Task: estimate the r2SCAN result for LaMg2Pd4Al (R-3m).
Answer: elastic constant C11 138 GPa, elastic constant C12 76.7 GPa, elastic constant C13 69.3 GPa, elastic constant C33 107 GPa, elastic constant C44 19.8 GPa and elastic constant C14 -4.3 GPa

Experimentally, Sb2Se3 (Pnma) has a bulk modulus of 30 GPa (powder, pressure-volume equation of state).
Q: What does r2SCAN+rVV10 give for rhombohedral Sb2Se3 (R-3m)?
A: The pressure shift rate of the highest-frequency vibrational mode is 2.8 cm-1/GPa, the Gruneisen parameter of the highest phonon mode is 0.42, the lowest Grüneisen parameter among modes from 50 cm-1 upward is -0.06 and the K is 32 GPa.

Task: estimate the r2SCAN result for ZrScSeS (R3m).
Answer: compression modulus 114 GPa

Q: What does r2SCAN with HSE06 band edges give for Mg vacancy in Mg2HgCdS4 (I-42m) (remark: further charges may be stable)?
A: The number of singly occupied orbitals in the +4 charge state is 0.00, the number of singly occupied orbitals in the +3 charge state is 1, the number of singly occupied orbitals in the +2 charge state is 0.00, the number of singly occupied orbitals in the 0 charge state is 0.00, the number of singly occupied orbitals in the -1 charge state is 1 and the number of singly occupied orbitals in the -2 charge state is 0.00.

Q: What does r2SCAN with HSE06's shift give for glassy silicon aluminum boron oxynitride (Al/(Si+Al+B) = 0.18, B/(Si+Al+B) = 0.05, N/(N+O) = 0.21) (remark: a learned potential made the glass)?
A: The calculated Tauc gap is 5.42 eV and the refractive index at a wavelength of 633 nm is 1.608.

Task: estimate the SevenNet-0 (machine-learned potential) result for TaNbAsP (Cm).
Answer: Voigt–Reuss–Hill shear modulus 58.56 GPa, aggregate Young's modulus Y (VRH) 157.2 GPa, isotropic Poisson ratio (VRH) 0.343, speed of sound (longitudinal, polycrystalline) 5.129 km/s, transverse wave speed cT in a polycrystalline solid 2.510 km/s and elastic-constant Debye temperature TD 326.7 K

Q: What does r2SCAN give for Sn4Au3PdBa2 (P-4m2)?
A: The D(EF) with spin-orbit interaction is 0.47 per eV per atom.

Q: What does r2SCAN+U+rVV10 give for MnAgCsCl6 (P312)?
A: The main component Vzz of the EFG tensor at Cs is -6.88 ×10²¹ V/m², the η of the EFG at Cs is 0.00, the Cs quadrupolar coupling constant CQ (absolute value) is 0.571 MHz, the maximum cesium nuclear quadrupole resonance (NQR) frequency is 0.122 MHz, the main component Vzz of the EFG tensor at Ag is 1.51 ×10²¹ V/m² and the η of the EFG at Ag is 0.00.